First-principles data

Formula  Symmetry  Case  Theory  Remark  Result  lab value
Cs$_{2}$TeS$_{3}$  Pnma, orthorhombic  -  r2SCANh  -  volume 43.3 Å³/atom  -
B2 TiRe  -  -  linear response in PBEsol  -  electron-phonon coupling λ 0.31  -
sodium chromium selenide NaCrSe$_{2}$  R$\bar{3}$m, rhombohedral  -  PBE  -  volume 21.1 Å³/atom  volume = 20.34 Å³/atom (4 K, diffraction)
moncheite (platinum ditelluride)  -  -  revTPSS  -  volume 24.7 Å³/atom  volume = 24.43 Å³/atom (diffraction)
Eu$_{2}$WO$_{2}$N$_{2}$  I4/mmm, tetragonal  -  r2SCAN+rVV10  the magnetic order is undecided  net magnetic moment 1.96 μB/atom  -
Fe$_{5}$Co$_{4}$Ni intermetallic  P4/mmm, tetragonal  Cu on the Fe site (Cu$_{Fe}$) (next to 8 Co), dopant: Cu, 20%  PBEsol  -  density of states within about 0.4 eV of the Fermi level 0.857 states/eV per atom; spin polarisation near the Fermi level -53.70 %; net spin moment of the cell 17.76 μB; largest spin moment on one atom 2.690 μB  -
cubic spinel zinc thioaluminate  -  -  vdW-DF-cx  -  hole mass (harmonic mean over directions) 0.622 m_e  -
Li3Sc3Nb2C4  R-3m  -  r2SCAN  -  shear modulus 37 GPa; Young's modulus 92 GPa  -
Be$_{5}$Pt intermetallic  F$\bar{4}$3m, cubic  -  LDA  -  bulk modulus 184 GPa  -
lithium lead antimonide LiPbSb$_{2}$  P4/mmm, tetragonal  -  r2SCAN+rVV10  -  width of the clear window above the lowest plasmon 0.00 eV; width of the hyperbolic range of photon energy 0.55 eV; chroma C* 4; lightness L* 94; redness a* -3; yellowness b* -2  -
rubidium magnesium manganese antimonide RbMgMnSb$_{2}$  P4$_{2}$22, tetragonal  -  r2SCAN  -  largest atomic moment 4.12 μB; magnetisation 0.29 T; size of the spin polarisation at Fermi level 100 %; lead of parallel spins over the best other order 26 meV per magnetic atom  -
lithium calcium phosphide LiCaP  Pnma, orthorhombic  -  r2SCAN+rVV10  -  calculated least direct gap 1.60 eV  -
NiCu$_{3}$ intermetallic  Pm$\bar{3}$m, cubic  in the unit cell of PtCu$_{3}$  PBEsol  -  net magnetic moment 0.00 μB/atom  -
cesium tetrafluoroargentate(III)  I4/mcm, tetragonal  -  r2SCANh  -  calculated least direct gap 3.62 eV; density 4.26 g/cm³  -
gallium molybdenum oxide GaMoO$_{3}$  R$\bar{3}$, rhombohedral  -  r2SCAN+U  -  magnetisation 0.00 T  -
BaMgScF₇  Amm2  -  r2SCAN  -  static dielectric constant 11.4  -
cesium sodium lutetium oxide CsNaLu$_{2}$O$_{4}$  R$\bar{3}$m, rhombohedral  -  HSE06  -  net magnetic moment 0.00 μB/atom  -
Lu$_{2}$Ge$_{2}$O$_{5}$  P$\bar{3}$m1, trigonal  at a pressure of 2 GPa  PBE0@PBE  -  calculated band gap 2.16 eV  -
NaLi2Br3  Cmc21  -  a fit to the RPA's screening (on r2SCAN's bands)  -  inverse range of the screening 1.13 Å⁻¹  -
Y$_{2}$BrF$_{5}$  P$\bar{3}$, trigonal  -  r2SCAN  -  bulk modulus 41 GPa  -
zinc-blende gallium(III) arsenide  F$\bar{4}$3m, cubic  at a pressure of 8 GPa  PBEsol  -  Poisson's ratio (Hill average) 0.309; longitudinal speed of sound in a polycrystal 5.336 km/s; transverse speed of sound in a polycrystal 2.805 km/s; elastic Debye temperature 340.3 K  GaAs (F-43m) at ambient pressure: Poisson's ratio = 0.24, longitudinal speed of sound = 5.2 km/s (293 K), transverse speed of sound = 3.35 km/s (single crystal, 300 K, piezoelectrically active shear mode); GaAs (zincblende, F-43m) at ambient pressure: Debye temperature = 355 K
potassium platinum carbide K$_{2}$PtC$_{2}$  P$\bar{3}$m1, trigonal  -  PBEsol  -  lowest optical phonon at the zone centre (negative if imaginary) 54.40 cm⁻¹; mean lattice thermal conductivity at 300 K 8.111 W/(m K); lattice thermal conductivity across the c axis at 300 K 2.118 W/(m K); lattice thermal conductivity along the c axis at 300 K 20.10 W/(m K); mean lattice thermal conductivity at 300 K with a single isotope of each element 8.205 W/(m K)  -
indium aluminum antimonide In$_{4}$AlSb$_{5}$  Cm, monoclinic  -  PET-OMAD-S (machine-learned potential)  -  volume 33.5 Å³/atom  -
VNbCN  Pmm2, orthorhombic  -  MACE-MPA-0 (machine-learned potential)  -  volume 10.2 Å³/atom  -
CoRu intermetallic  R$\bar{3}$m, rhombohedral  (11$\bar{2}$0) surface, 5.2-Å-thick slab  r2SCAN  -  density of states within about 0.2 eV of the Fermi level 1.172 states/eV per atom; spin polarisation near the Fermi level 4.84 %; largest spin moment on one atom 1.894 μB  -
YMn₂B₂  I4/mmm  -  r2SCAN  -  density 5.88 g/cm³; cohesive energy 4.98 eV/atom; states at Fermi level 0.42 per eV per atom  -
lithium magnesium iodide LiMgI$_{3}$  R$\bar{3}$, rhombohedral  -  r2SCAN+rVV10  -  volume 31.2 Å³/atom  -
CdSnP2Se6  P21  -  r2SCAN  -  formation energy -0.32 eV/atom  -
graphite (carbon)  P6$_{3}$/mmc, hexagonal  biaxially strained by +1% in the (0001) plane  GFN1-xTB (tight binding)  -  energy relative to the unstrained cell 7.784 meV/atom; mean in-plane stress, positive in tension 14.24 GPa  -
tellurium dioxide  P3$_{1}$21, trigonal  -  HSE06  -  calculated least direct gap 3.85 eV  TeO2 (alpha-TeO2 (paratellurite), P41212): smallest direct gap = 3.79 eV (powder, diffuse reflectance spectroscopy)
zinc phosphorus triselenide  R$\bar{3}$, rhombohedral  -  r2SCAN+rVV10  -  volume 22.8 Å³/atom  -
Hg3S2Te  C2  P1 order with 27% unlike pairs  MACE-MPA-0+D3(BJ) (machine-learned potential)  -  energy relative to the C2 order with 27% unlike pairs 0.000 meV/atom  -